First-principles data

[r2SCAN meta-GGA] CeB12 (cerium dodecaboride) (space group Fm-3m): atomic volume = 8.2 Å³ per atom
[r2SCAN+rVV10] BaCdGeS4 (space group Fdd2): atomic volume = 26.4 Å³ per atom
[r2SCAN+SOC] BaSr (space group Fd-3m): atomic volume = 60.1 Å³ per atom
[DFT (PBEsol)] MgAl2O4 (magnesium aluminate) (space group R3m): atomic volume = 9.5 Å³ per atom [experimental value: MgAl2O4 (Fd-3m): volume 9.42 Å³/atom (diffraction)]
[r2SCAN+D3(BJ)] trigonal Se (space group P3121): atomic volume = 27.0 Å³ per atom [experimental value: volume 26.10 Å³/atom (diffraction)]
[r2SCAN meta-GGA] AuIrSe2 (space group R-3m): atomic volume = 22.2 Å³ per atom
[r2SCAN meta-GGA] Ti4Mn4N (space group R-3m): atomic volume = 13.5 Å³ per atom
[HISS] MnCo2Ge (space group Fm-3m), at 7.5 GPa (remark: doubtful: the run may have ended in a false, metastable or unconverged electronic or spin state): atomic volume = 11.4 Å³ per atom
[HSE12s] BaPtGa3 (space group I4mm): atomic volume = 22.0 Å³ per atom
[DFT (PBEsol)] Sc3FeGa3Ge2 (space group P-62m), +1% (10-10) biaxial strain: atomic volume = 16.8 Å³ per atom
[r2SCAN meta-GGA] ZrIr2Pd (space group P4/mmm): atomic volume = 15.6 Å³ per atom
[r2SCAN meta-GGA] Sr2PdSe (space group R-3m): atomic volume = 30.5 Å³ per atom
[r2SCAN+rVV10] TlSnSe3 (space group P-1): atomic volume = 29.2 Å³ per atom
[r2SCAN+D3(BJ)-ATM] Hf3Ru4Zn (space group R-3m), +1% (0001) biaxial strain: atomic volume = 16.0 Å³ per atom
[r2SCAN meta-GGA] Au2Zn2Ga (space group Pmmn): atomic volume = 17.5 Å³ per atom
[r2SCAN+rVV10] C8H12MnN10O2 (space group Cc): atomic volume = 9.7 Å³ per atom
[PET-OMat-S (machine-learned potential)] SrCa2As2 (space group P-3m1), +2.4% (0001) biaxial strain: atomic volume = 31.6 Å³ per atom
[HSE06 hybrid DFT] Al2S3 (space group R-3c): atomic volume = 17.1 Å³ per atom
[r2SCAN meta-GGA] Ti2PtSi2 (space group P4/mbm): atomic volume = 14.7 Å³ per atom
[DFT (PBEsol)] MgPd5 (space group Cmmm), P = 3 GPa: atomic volume = 14.5 Å³ per atom
[r2SCAN meta-GGA] CsLi6BiO6 (space group R-3m): atomic volume = 11.1 Å³ per atom
[rMS-RPBEl] LiICl2 (space group R-3m) (remark: doubtful: it relaxed to a cell whose proportions differ from the given one's by over 8%): atomic volume = 53.4 Å³ per atom
[r2SCAN meta-GGA] KFeO2 (space group I-42d): atomic volume = 15.6 Å³ per atom [experimental value: KFeO2 (Pbca): volume 15.55 Å³/atom (diffraction)]
[r2SCAN meta-GGA] Cr3CoAs4 (space group P2/m): atomic volume = 15.9 Å³ per atom